DFT results

| Formula | Space group | expt. | Functional | Result |
|---|---|---|---|---|
| rhombohedral Sr2N | R-3m | bulk modulus 33 GPa (synchrotron powder XRD in a diamond-anvil cell at room temperature) | r2SCAN+rVV10 | dν/dP of the highest-wavenumber mode 11.3 cm-1/GPa; Grueneisen coefficient of the highest-lying vibrational mode 0.80; minimum mode Grüneisen parameter γ_min (ω ≥ 50 cm-1) 0.62; K 27 GPa |
| tetragonal WGe2 | I4/mmm | - | r²SCAN | dν/dP of the highest-wavenumber mode 2.1 cm-1/GPa; Grueneisen coefficient of the highest-lying vibrational mode 1.49; minimum mode Grüneisen parameter γ_min (ω ≥ 50 cm-1) 1.49; K 190 GPa |
| hexagonal Zn4In2O7 | P63/mmc | - | r²SCAN | dν/dP of the highest-wavenumber mode 7.0 cm-1/GPa; Grueneisen coefficient of the highest-lying vibrational mode 1.43; minimum mode Grüneisen parameter γ_min (ω ≥ 50 cm-1) -0.9; K 150 GPa |
| chalcopyrite MgSiAs2 | I-42d | - | r²SCAN | dν/dP of the highest-wavenumber mode 6.7 cm-1/GPa; Grueneisen coefficient of the highest-lying vibrational mode 1.11; minimum mode Grüneisen parameter γ_min (ω ≥ 50 cm-1) -1.4; K 65 GPa |
| ilmenite-type CuVO3 | R-3 | - | r²SCAN | dν/dP of the highest-wavenumber mode 1.6 cm-1/GPa; Grueneisen coefficient of the highest-lying vibrational mode 0.37; minimum mode Grüneisen parameter γ_min (ω ≥ 50 cm-1) 0.37; K 164 GPa |
| tetragonal PbZrO4 | I41/a | - | r²SCAN | dν/dP of the highest-wavenumber mode 4.2 cm-1/GPa; Grueneisen coefficient of the highest-lying vibrational mode 1.07; minimum mode Grüneisen parameter γ_min (ω ≥ 50 cm-1) -0.05; K 169 GPa |
| thortveitite-type Lu2Si2O7 | - | - | r²SCAN | dν/dP of the highest-wavenumber mode 5.0 cm-1/GPa; Grueneisen coefficient of the highest-lying vibrational mode 0.71; minimum mode Grüneisen parameter γ_min (ω ≥ 50 cm-1) -2.0; K 157 GPa |
| monoclinic KGd(CO3)2 | C2/c | - | r²SCAN | dν/dP of the highest-wavenumber mode 4.7 cm-1/GPa; Grueneisen coefficient of the highest-lying vibrational mode 0.16; K 52 GPa |